| formula | space group | system | measured | theory | remark | result |
|---|---|---|---|---|---|---|
| AgLa$_{4}$Te$_{2}$Se | P2/m, #10 | - | - | r2SCAN+rVV10 | - | energy above the convex hull 43 meV atom⁻¹; cohesive energy of the solid 4.98 eV per atom; DOS at E$_{F}$ 0.74 per eV per atom; band-structure Sommerfeld coefficient γ$_{band}$ 14.00 mJ/(mol K²); crystallographic density D$_{x}$ 6.54 g cm⁻³; formation energy per atom including spin-orbit coupling -1.505 eV per atom |
| monoclinic NbAlO$_{4}$ | - | - | heat capacity 98.88 J/(mol K) (polycrystal, 273 K, DSC) | r2SCAN, quasi-harmonic to first order, at constant pressure, with the electrons' part, if any | - | r2SCAN isobaric heat capacity at room temperature 105.6 J/(mol K) |
| La-Cu-Ga-Sn compound LaCu$_{2}$GaSn | P4/nmm, #129 | - | - | r²SCAN | - | energy above the convex hull 0.0 meV atom⁻¹; cohesive energy of the solid 4.07 eV per atom; DOS at E$_{F}$ 0.39 per eV per atom; band-structure Sommerfeld coefficient γ$_{band}$ 4.65 mJ/(mol K²); crystallographic density D$_{x}$ 7.60 g cm⁻³; formation energy per atom including spin-orbit coupling -0.510 eV per atom |
| ordered BaIn$_{1.5}$Ga$_{2.5}$ | P$\bar{4}$m2, #115 | - | - | r²SCAN | - | energy above the convex hull 31 meV atom⁻¹; cohesive energy of the solid 3.03 eV per atom; DOS at E$_{F}$ 0.30 per eV per atom; band-structure Sommerfeld coefficient γ$_{band}$ 3.50 mJ/(mol K²); crystallographic density D$_{x}$ 6.32 g cm⁻³ |
| amorphous Ti$_{0.7}$Nb$_{0.3}$O$_{2.15}$ | - | - | - | r2SCAN+rVV10 | a learned potential made the glass | vibrational entropy at 300 K 2.14 k_B per atom; phonon zero-point energy 73.9 meV atom⁻¹ |
| zirconium ruthenium aluminum carbide (Zr$_{4}$RuAlC$_{2}$) | P$\bar{6}$m2, #187 | (11$\bar{2}$0) face, 4.9 Å film | - | PBEsol+DMFT | - | Sommerfeld coefficient γ 18.312 mJ/(mol K²) |
| Au-Ag compound AuAg$_{2}$ | Immm, #71 | - | - | PET-OMAD-S (machine-learned potential) | - | lowest optical-branch frequency at the BZ center (negative for an imaginary mode) 84.81 cm-1; average linear thermal expansion coefficient at room temperature 14.48 ×10⁻⁶ K⁻¹; thermodynamic Grüneisen parameter γ$_{th}$ at room temperature 2.303; constant-pressure heat capacity (Cp) at room temperature 75.18 J/(mol K); entropy (298.15 K) 128.52 J/(mol K) |
| Mo-Au compound MoAu | Pmmn, #59 | - | - | PBEsol+DMFT | - | Sommerfeld coefficient γ 3.394 mJ/(mol K²) |
| MgPd3B | C2 | - | - | r²SCAN | - | energy above the convex hull 56 meV atom⁻¹; cohesive energy of the solid 4.52 eV per atom; DOS at E$_{F}$ 0.23 per eV per atom; band-structure Sommerfeld coefficient γ$_{band}$ 2.70 mJ/(mol K²); crystallographic density D$_{x}$ 8.48 g cm⁻³ |
| rock-salt TiC | Fm-3m | +1% uniaxial strain along [110] | unstrained TiC (B1 (NaCl type), Fm-3m): Sommerfeld coefficient 0.51 mJ/(mol K²) | PBEsol+DMFT | - | Sommerfeld coefficient γ 0.694 mJ/(mol K²) |
| strontium palladium silicide (SrPd$_{11}$Si) | C2/m, #12 | - | - | r²SCAN | - | energy above the convex hull 32 meV atom⁻¹; cohesive energy of the solid 4.30 eV per atom; DOS at E$_{F}$ 0.89 per eV per atom; band-structure Sommerfeld coefficient γ$_{band}$ 27.2 mJ/(mol K²); crystallographic density D$_{x}$ 9.99 g cm⁻³ |
| maricite FeNaPO$_{4}$ | - | - | - | r2SCAN+U | - | isochoric molar heat capacity at 50 K 16.8 J/(mol K); isochoric molar heat capacity at 100 K 52.5 J/(mol K); isochoric molar heat capacity at 200 K 97.3 J/(mol K); isochoric molar heat capacity at 298 K 121.8 J/(mol K); isochoric molar heat capacity at 600 K 154.7 J/(mol K); isochoric molar heat capacity at 1000 K 166.6 J/(mol K) |
| Ta-Mn-Fe compound Ta$_{5}$Mn$_{4}$Fe | P4/mmm, #123 | - | - | PBEsol+DMFT | - | Sommerfeld coefficient γ 13.97 mJ/(mol K²) |
| lithium titanium nitride (LiTi$_{4}$N$_{5}$) | I4/m, #87 | - | - | r2SCAN, harmonic, at constant volume | - | harmonic phonon specific heat C$_{ph}$ at 298 K using the r2SCAN functional 178 J/(mol K) |
| gallium aluminum phosphide (GaAl$_{2}$P$_{3}$) | Cc, #9 | - | - | r2SCAN, quasi-harmonic to first order, at constant pressure, with the electrons' part, if any | - | r2SCAN isobaric heat capacity at room temperature 126.0 J/(mol K) |
| Cu-In compound Cu$_{7}$In$_{3}$ | P$\bar{1}$, #2 | - | - | r²SCAN | - | energy above the convex hull 0.0 meV atom⁻¹; cohesive energy of the solid 3.48 eV per atom; DOS at E$_{F}$ 0.23 per eV per atom; band-structure Sommerfeld coefficient γ$_{band}$ 5.4 mJ/(mol K²); crystallographic density D$_{x}$ 9.10 g cm⁻³ |
| Ag2GaSbS4 | Pmn21 | - | - | r²SCAN | - | isochoric molar heat capacity at 50 K 73.6 J/(mol K); isochoric molar heat capacity at 100 K 125.6 J/(mol K); isochoric molar heat capacity at 200 K 171.2 J/(mol K); isochoric molar heat capacity at 298 K 185.6 J/(mol K); isochoric molar heat capacity at 600 K 196.0 J/(mol K); isochoric molar heat capacity at 1000 K 198.4 J/(mol K) |
| Hf-Zr-Ni-Al compound HfZr$_{2}$Ni$_{3}$Al$_{3}$ | Amm2, #38 | - | - | r²SCAN | - | energy above the convex hull 0.0 meV atom⁻¹; cohesive energy of the solid 5.40 eV per atom; DOS at E$_{F}$ 0.37 per eV per atom; band-structure Sommerfeld coefficient γ$_{band}$ 7.83 mJ/(mol K²); crystallographic density D$_{x}$ 7.26 g cm⁻³; formation energy per atom including spin-orbit coupling -0.677 eV per atom |
| VPd15Zn4 | P4/mmm | - | - | r²SCAN | - | energy above the convex hull 42 meV atom⁻¹; cohesive energy of the solid 3.92 eV per atom; DOS at E$_{F}$ 0.95 per eV per atom; band-structure Sommerfeld coefficient γ$_{band}$ 45.0 mJ/(mol K²); crystallographic density D$_{x}$ 10.92 g cm⁻³ |
| amorphous As38Se37Te25 | - | - | - | r2SCAN+rVV10 | a learned potential made the glass | vibrational entropy at 300 K 5.33 k_B per atom; phonon zero-point energy 23.6 meV atom⁻¹ |
| CdZnSe2 | Cm | - | - | r2SCAN+rVV10 | - | 50 K vibrational entropy 27.2 J/(mol K); 100 K vibrational entropy 65.2 J/(mol K); 200 K vibrational entropy 121.6 J/(mol K); 298 K vibrational entropy 158.8 J/(mol K); 600 K vibrational entropy 227.2 J/(mol K); 1000 K vibrational entropy 277.6 J/(mol K) |
| Zr-Ta-Mn compound ZrTaMn$_{2}$ | Cmmm, #65 | - | - | PBEsol+DMFT | - | Sommerfeld coefficient γ 12.484 mJ/(mol K²) |
| Nb$_{5}$Ge$_{3}$B | P6$_{3}$/mcm, #193 | - | - | r²SCAN | - | energy above the convex hull 0.0 meV atom⁻¹; cohesive energy of the solid 6.19 eV per atom; DOS at E$_{F}$ 0.49 per eV per atom; band-structure Sommerfeld coefficient γ$_{band}$ 10.26 mJ/(mol K²); crystallographic density D$_{x}$ 8.33 g cm⁻³ |
| Sc-Ru-Ga compound Sc$_{3}$Ru$_{2}$Ga | P4/mmm, #123 | - | - | PBEsol+DMFT | - | Sommerfeld coefficient γ 8.106 mJ/(mol K²) |